crystal	space group	system	measured	theory	result
LiRu3Si2	I4/mmm	-	-	PBEsol, harmonic	ratio of upper to lower edge frequency of the lowest phonon band gap (PBEsol, 1 if no gap) 1.19; ZPE (PBEsol) 50.4 meV/atom; S_vib (298 K, PBEsol) 141.0 J/(mol K); constant-volume heat capacity at 298 K (PBEsol, harmonic approximation) 127.2 J/(mol K)
Rh2BeH2	I4/mmm	element: H	-	PBEsol, harmonic	ratio of upper to lower edge frequency of the lowest phonon band gap (PBEsol, 1 if no gap) 1.47; ZPE (PBEsol) 73.0 meV/atom; S_vib (298 K, PBEsol) 94.5 J/(mol K); normalized first moment of the H partial phonon DOS (PBEsol) 623 cm^-1; average force constant of the H atoms from DFT-PBEsol 25 N/m; one-dimensional root mean square displacement of hydrogen atoms at 0 K (PBEsol) 0.1713 Å
MnSnO3	R3c	-	-	PBEsol, harmonic	S_vib (298 K, PBEsol) 106.5 J/(mol K); PBEsol-calculated frequency of the lowest-lying cell-doubling phonon (negative for an unstable mode) 85 cm^-1; PBEsol maximum zone-center phonon frequency without the nonanalytic term 620 cm^-1; average phonon wavenumber in GGA-PBEsol 309 cm^-1; ZPE (PBEsol) 57.4 meV/atom; ratio of upper to lower edge frequency of the lowest phonon band gap (PBEsol, 1 if no gap) 1.1
ordered InP₀.₅Sb₀.₅	P4̄m2	-	-	DFT (PBEsol)	lowest q = 0 optical phonon frequency ν_opt (minus sign if imaginary) 43.39 cm^-1; mean coefficient of linear thermal expansion at T = 300 K 5.042 10⁻⁶/K; overall Grueneisen parameter (T = 300 K) 0.604; Cp (300 K) 47.20 J/(mol K); S at 298.15 K 77.54 J/(mol K)
AlB2-type VB2	P6/mmm	-	linear thermal expansion coefficient 7.6 10⁻⁶/K, linear thermal expansion coefficient 4.7 10⁻⁶/K (in the basal plane, 300 K, high-temperature X-ray powder diffraction), heat capacity 46.98 J/(mol K) (AlB2 type)	PET-OMAD-S (machine-learned potential)	lowest q = 0 optical phonon frequency ν_opt (minus sign if imaginary) 459.8 cm^-1; mean coefficient of linear thermal expansion at T = 300 K 5.254 10⁻⁶/K; linear thermal expansivity normal to the c-axis at 300 K 3.827 10⁻⁶/K; c-axis coefficient of thermal expansion (CTE) at 300 K 8.107 10⁻⁶/K; overall Grueneisen parameter (T = 300 K) 1.351; Cp (300 K) 45.48 J/(mol K)
CsInSn₂Te₆	P1	element: Cs	-	a learned potential, harmonic, at constant volume, on a structure that the potential relaxed and DFT didn't	harmonic vibrational heat capacity at T = 298 K using a machine-learning force field (MLFF) 243 J/(mol K)
nickeline (NiAs)	P63/mmc	at 2 GPa	NiAs (P63/mmc) at ambient pressure: standard entropy 45.4 J/(mol K) (298.15 K)	DFT (PBEsol)	lowest q = 0 optical phonon frequency ν_opt (minus sign if imaginary) 120.2 cm^-1; mean coefficient of linear thermal expansion at T = 300 K 11.26 10⁻⁶/K; overall Grueneisen parameter (T = 300 K) 1.925; Cp (300 K) 48.46 J/(mol K); S at 298.15 K 65.44 J/(mol K)
rock-salt SnSe	Fm-3m	-	SnSe (Pnma): heat capacity 51.76 J/(mol K) (298.15 K, differential scanning calorimetry), standard entropy 86.2 J/(mol K) (298 K)	DFT (PBEsol)	mean coefficient of linear thermal expansion at T = 300 K 20.64 10⁻⁶/K; overall Grueneisen parameter (T = 300 K) 2.357; Cp (300 K) 51.14 J/(mol K); S at 298.15 K 94.06 J/(mol K)
BaMg₂P₂	I4/mmm	element: Ba	-	a learned potential, harmonic, on a structure that the potential relaxed and DFT didn't	MLIP ratio of the top to the bottom of the first phonon gap (1 if gapless) 1; zero-point energy from a machine-learned potential 39.7 meV/atom; vibrational entropy at 298 K from a machine-learning potential 148.5 J/(mol K); average vibrational frequency of Ba from a machine-learning potential 68 cm^-1; √⟨u²⟩ per Cartesian direction for Ba at T = 298 K (machine-learned force field) 0.124 Å
IrRh₃	Pm3̄m	-	-	PET-OMAD-S (machine-learned potential)	mean coefficient of linear thermal expansion at T = 300 K 7.228 10⁻⁶/K; overall Grueneisen parameter (T = 300 K) 2.249; Cp (300 K) 95.44 J/(mol K); S at 298.15 K 123.92 J/(mol K)
Ni₃Pb₂S₂	R3̄m	-	-	PET-OMAD-S (machine-learned potential)	S at 298.15 K 271.46 J/(mol K)
SrRu₂P₂	I4/mmm	-	-	PET-OMAD-S (machine-learned potential)	lowest q = 0 optical phonon frequency ν_opt (minus sign if imaginary) 100.5 cm^-1; mean coefficient of linear thermal expansion at T = 300 K 11.58 10⁻⁶/K; overall Grueneisen parameter (T = 300 K) 1.206; Cp (300 K) 112.15 J/(mol K); S at 298.15 K 141.60 J/(mol K)